First-principles data

DFT-r2SCAN gives Li2HgSiSSe3 in Cm a formation energy of -0.88 eV atom⁻¹.
DFT-PBEsol gives SrCu2Sn2 in C2/m (+1% uniaxial deformation along [001]) (remark: without LO-TO splitting) a highest optical phonon frequency at Γ of 206 cm^-1.
DFT-r2SCAN predicts that BaAu2Sn2 in I4/mmm has a 450 nm reflectance of 44 %, a 550 nm reflectance of 58 %, a 633 nm reflectance of 68 % and a 650 nm reflectance of 68 %.
DFT-r2SCAN predicts that Ca4PtZn in C2/c has a Vzz at the Zn nucleus of 1.04 ×10²¹ V/m², a Zn-site field-gradient asymmetry parameter of 0.20, a magnitude of the Zn quadrupole coupling constant of 3.06 MHz and a highest Zn NQR frequency of 0.910 MHz.
DFT-r2SCAN gives YNiIn2 in Cmcm a phonon contribution to the Helmholtz free energy (T = 50 K) of 24 meV per atom, a phonon contribution to the Helmholtz free energy (T = 100 K) of 19 meV per atom, a phonon contribution to the Helmholtz free energy (T = 200 K) of -5 meV per atom, a phonon contribution to the Helmholtz free energy (T = 298 K) of -39 meV per atom, a phonon contribution to the Helmholtz free energy (T = 600 K) of -190 meV per atom and a phonon contribution to the Helmholtz free energy (T = 1000 K) of -449 meV per atom.
DFT-r2SCAN gives TiPd5Al2 in I4/mmm a K0 of 182 GPa.
r²SCAN + SOC predicts that Fe2Rh4ZnGa in P4/mmm has a spin magnetization of 1.00 T.
DFT-r2SCAN gives Ti5NbPd4 in P4/mmm an atomic volume of 16.1 Å3/atom.
DFT-HSE06 gives Zr3PtAl3Si2 in P-62m a softest optical mode frequency at q = 0 (negative if unstable) of 68.97 cm^-1.
r²SCAN+rVV10 and r²SCAN predicts that AgAlGeSe4 in I-4 has an elastic constant C16 of -1.0 GPa.
DFT-r2SCAN predicts that TlCdInI5Br in P1 has a mh* (harmonic average over directions) of 0.825 m_0, an ω_max(Γ) of the simulation cell of 151.7 cm^-1 and a mixing energy relative to TlCdInBr6 and TlCdInI6 in the P312 structure of 0.355 meV per atom.
r²SCAN + SOC gives holes in AgSb(PO4)2 in P-3 a maximum S²σ/τ at 300 K of 5.9 ×10¹⁰ W/(m K² s), a maximum S²σ/τ at 600 K of 13 ×10¹⁰ W/(m K² s) and a maximum S²σ/τ at 900 K of 17 ×10¹⁰ W/(m K² s).
r²SCAN with HSE06 band edges predicts that a vacant molybdenum site (Vac_{Mo}) in Sr2ZnMoO6 in I4/m has an unpaired electron count at charge -6 of 0.00.
DFT-r2SCAN predicts that Pr3WO6(BO3) in P6_3 (remark: signs depend on the cell's orientation) has a second-harmonic generation coefficient d33 of -1.44 pm/V and a second-harmonic generation coefficient d31 of 0.35 pm/V.
r²SCAN+U+rVV10 predicts that Cs3Ti2Br9 in Cmc2_1 has an opposite-spin valence band edge below the VBM of 1.08 eV and a conduction band edge splitting ΔEc between spin channels of 0.53 eV.
r²SCAN+rVV10 shifted to the HSE06 gap gives Tl2TcBrCl6 in P1 a refractive index n at 7° from [010] (λ = 589 nm) of 1.96, a n(589 nm) at 34° from the a axis of 2.49 and a refractive index approximately perpendicular to (001) at a wavelength of 589 nm of 2.81.
DD-RSH-CAM predicts that a chlorine dopant on a selenium site (Cl_{Se}) in Sr2Si2Se5 in P2_1/c (4e site (0.33, 0.51, 0.29)) has a trap level Et − Ev (−/+) of 2.74 eV and a trap depth Ec − Et (−/+) of 0.52 eV.
DFT-r2SCAN gives Mg4N2S in Cmcm a shortest Mg–N bond length of 2.06 Å and a shortest Mg–S bond length of 2.48 Å.
DFT-r2SCAN predicts that Mg2AgIn in P4/mmm has a K0 of 54 GPa.
r²SCAN+rVV10 predicts that C2/c Li3TaO4(001) on P4/nmm TmOI(001) has a work of separation (WoS) of 0.26 J m⁻², a minimum interfacial distance of 3.40 Å and an interface dipole potential step ΔV of 0.25 eV.
SevenNet-0 (machine-learned potential) predicts that Pb3SnS4 in R-3m (-1.2% biaxial strain in the (0001) plane) (remark: without LO-TO splitting) has a highest optical phonon frequency at Γ of 235 cm^-1.
DFT-PBEsol predicts that Pr3Ni6Si2 in Im-3m has a crystal density of 7.93 g/cm^3, an E_hull (compound itself excluded from the hull) of 28 meV per atom and a DOS at EF of 0.54 per eV per atom.
HSE06 + SOC gives n-type conduction in Sr2Hf7O16 in R-3 a thermoelectric power (TEP) at 300 K with doping of 1e+18 per cubic centimetre of -690 μV/K, a thermoelectric power (TEP) at 300 K with doping of 1e+19 per cubic centimetre of -491 μV/K, a thermoelectric power (TEP) at 300 K with doping of 1e+20 per cubic centimetre of -293 μV/K and a thermoelectric power (TEP) at 300 K with doping of 1e+21 per cubic centimetre of -105 μV/K.
DFT-r2SCAN gives Fe3Al2Si3 in P-1 a G of 132 GPa and a tensile modulus of 322 GPa. Measurements on it find a shear modulus of 102 GPa (polycrystal, 98% dense, ultrasonic sound velocities) and a Young's modulus of 249 GPa (polycrystal, 98% dense, ultrasonic sound velocities).
HSE06 + SOC predicts that BaLaAgTe2Se in Cmcm has an intrinsic conductivity normalised by the relaxation time τ at 900 K of 0.00065 ×10¹⁸ per Ω m s.
DFT-r2SCAN gives Ba3Pt2ZrO9 in P6_3/mmc (calculated at 300 K) a frequency at 50% cumulative lattice thermal conductivity for 100 nm grains of 77 cm^-1 and a frequency at 90% cumulative lattice thermal conductivity for 100 nm grains of 294 cm^-1.
HSE12s gives TiNbV(110) in P4/nmm (thickness t = 8.9 Å) a WF of 4.64 eV.
DFT-r2SCAN gives Ta2Ni3CuAl2 in Pn-3m a crystal density of 10.27 g/cm^3, an E_hull (compound itself excluded from the hull) of 57 meV per atom, an atomization energy per atom of 5.49 eV atom⁻¹ and a DOS at EF of 0.38 per eV per atom.
DFT-r2SCAN predicts that Sr3ZnPdO6 in R-3c has a K/μ of 2.00, a longitudinal acoustic velocity of 5.81 km/s, a shear wave velocity of 3.19 km/s, an average speed of sound of 3.55 km/s, a ΘD of 445 K and a lower limit of lattice thermal conductivity of 1.2 W/mK.
DFT-r2SCAN gives ordered Hf0.8Ti0.2N in C2/m a K0 of 271 GPa.
AM05 predicts that BiTeO in I4/mmm has a near-Fermi-level density of states (DOS, window half-width ≈ 0.2 eV) of 0.155 states/eV per atom.
rVV10 gives a sheet of ErHCl in R-3m (1 layer) a WF of 4.52 eV.